Calculated properties

Hf2Zr2C3 (C2/m), (20-1) surface, ending in Hf over C; DFT (r2SCAN); vacuum work function 3.78 eV
SrLaMgTaO6 (Pc, monoclinic), strontium vacancy (V_Sr); hybrid DFT (HSE06); (2+/1+) level relative to the valence band maximum 1.04 eV; (2+/1+) level's depth below the conduction band minimum 4.76 eV; (1−/2−) level relative to the valence band maximum 1.13 eV; (1−/2−) level's depth below the conduction band minimum 4.67 eV
Pb3Cd2O8 (C2/m); DFT (r2SCAN); splitting of the top two valence bands 0.19 eV
Ba2Y2CuPtO8 (Pnma, orthorhombic); DFT (r2SCAN); rms displacement of Ba along the a axis at 298 K 0.086 Å; rms displacement of Ba along the b axis at 298 K 0.078 Å; rms displacement of Ba along c at 298 K 0.086 Å; rms displacement of Y along the a axis at 298 K 0.064 Å; rms displacement of Y along the b axis at 298 K 0.060 Å; rms displacement of Y along c at 298 K 0.063 Å
PbMg4Te3Se2 (C2/m); DFT (r2SCAN); E_f -1.01 eV per atom
MgIn2As2 (P63/mmc, hexagonal); DFT (r2SCAN); occupied As 4p band center relative to the Fermi level -2.91 eV
ScRu2Sb (Fm-3m, cubic), elements: metals; r2SCAN+rVV10; ΔE for the lowest-energy site swap of two unlike atoms 2.23 eV
CsTlI2 (R3m, rhombohedral); DFT-LDA; calculated bandgap energy 2.56 eV
CaZnCoF6 (P-31c, trigonal); r2SCAN+U; mean Bader charge on calcium atoms 1.71 e; mean Bader charge on zinc atoms 1.51 e; mean Bader charge on cobalt atoms 1.54 e; mean Bader charge on fluorine atoms -0.79 e
Ba4Mn2TaSbO11F (I4mm, tetragonal); DFT (r2SCAN) (remark: not an altermagnet); transport spin polarization for the optimal current direction 0.00 %; maximum altermagnetic splitting ΔE_max 0.00 eV; average altermagnetic spin splitting 0.000 eV
Sc6Te3Se2S (C2/m, monoclinic); DFT (r2SCAN); negative of the ratio of the real to the imaginary part of the permittivity at 633 nm 0.11; fraction of incident sunlight absorbed by an opaque specimen 55 %; luminous transmittance of a 10 nm thick film 54 %; spectral width of the indefinite-permittivity range 0.00 eV; average interband ε₂ between 800 and 2500 nm 27
Mg2AgIn (Pmm2); DFT (r2SCAN); unscreened free-electron (Drude) plasma energy 6.59 eV; lowest of the three principal unscreened plasma energies 5.95 eV; lowest bulk plasmon energy 10.82 eV; negative of the ratio of the real to the imaginary part of the permittivity at 633 nm 0.99; fraction of incident sunlight absorbed by an opaque specimen 21 %; luminous transmittance of a 10 nm thick film 17 %
Ba(BF4)2 (barium tetrafluoroborate) (C2/m, monoclinic), sodium substitutional on barium (Na_Ba); r2SCAN with HSE06 band edges (remark: further charges may be stable); emission FWHM at 300 K for electron capture in charge state 0 1.17 eV
CuReO4 (copper(I) perrhenate) (I-4, tetragonal); hybrid DFT (HSE06); calculated Eg^dir 2.76 eV
C6H4ClNO (P21, monoclinic), biaxial ε∥ = -1%, (100) plane; rVV10 (remark: doubtful); harmonic average of the effective mass of holes over crystal directions 2.128 mₑ
Ta3NbNi16Al4 (P-43m, cubic); r2SCAN+rVV10; E_f -0.32 eV per atom
CaPdLiZn (R3m, rhombohedral); DFT (PBEsol); mean atomic volume 19.8 A^3/atom
La5Os2Si2Sb2O3Br (P4/nmm, tetragonal); r2SCAN+rVV10; G-modulus 35 GPa; elastic modulus 92 GPa
ZrTiAu (Imma, orthorhombic); hybrid DFT (HSE06); N(E) within ~0.2 eV of EF 0.961 states/eV per atom
Na6CoSe4 (P63mc, hexagonal), (10-10) face, terminated by Na over 2 Na; DFT (r2SCAN); energy of occupied surface states above the valence band maximum 0.10 eV; tensile surface stress τ averaged over in-plane directions -0.2 N/m
Y2In3PaTe6 (C2/m); r2SCAN+rVV10; Vzz at the Y nucleus -0.64 ×10²¹ V/m²; quadrupole asymmetry parameter for yttrium 0.17
Nb3MoS6 (P6322, hexagonal); DFT (r2SCAN); mean atomic volume 17.9 A^3/atom
KPbTbBr6 (P-31c, trigonal); r2SCAN+rVV10 (remark: 4f levels left out); calculated Eg^dir 4.60 eV
NaGaGeO4 (I-4, tetragonal); PBEsol+D3(BJ) (remark: doubtful: it relaxed to a cell whose proportions differ from the given one's by over 8%); mean atomic volume 13.6 A^3/atom
LaGaAl (Pnma); DFT (r2SCAN); shortest Ga–Al distance 2.62 Å; shortest La–Ga distance 3.21 Å
24R-silicon carbide; DD-RSH-CAM; calculated Eg (DD-RSH-CAM) 2.83 eV; vs measured: band gap = 2.73 eV (24R, indirect, exciton energy gap, free-exciton binding energy not added, low temperature, optical absorption and luminescence)
B2CS (I-42d, tetragonal), negative charge carriers (e⁻); r2SCAN + spin-orbit coupling; thermoelectric power at 300 K and a carrier density of 1e+18 cm⁻³ -474 μV K⁻¹; thermoelectric power at 300 K and a carrier density of 1e+19 cm⁻³ -278 μV K⁻¹; thermoelectric power at 300 K and a carrier density of 1e+20 cm⁻³ -111 μV K⁻¹; thermoelectric power at 300 K and a carrier density of 1e+21 cm⁻³ -27 μV K⁻¹
Hf6CoZn2 (P-62m, hexagonal); DFT (r2SCAN); total spin magnetic moment with spin-orbit coupling 0.66 μB per formula unit
CaLa2Se4 (I-42d, tetragonal), (100) face, terminated by half a layer of Ca over 2 Se, from the bulk band edges; hybrid DFT (HSE06); surface EA 2.37 eV
HfGeO4 (P-421m); DFT (r2SCAN); mean atomic volume 10.9 A^3/atom; vs measured: HfGeO4 (I41/a): volume = 10.34 Å³/atom (diffraction)
SnS2 (tin disulfide) (Fd-3m, cubic), chlorine substitutional on sulfur (Cl_S); r2SCAN with HSE06 band edges; (1+/0) level relative to the valence band maximum 2.03 eV; (1+/0) level's depth below the conduction band minimum 0.04 eV
C8H8Ag2N4O5S (P-1); r2SCAN+rVV10; CB effective mass mn* within the layers 5.3 mₑ; electron effective mass mn* (density of states) 12 mₑ; 300 K effective density of conduction-band states NC 1.1e+21 cm⁻³; energy separation between the two lowest conduction bands 0.00 eV; hole mass 16 mₑ; hole effective mass parallel to the layers 13 mₑ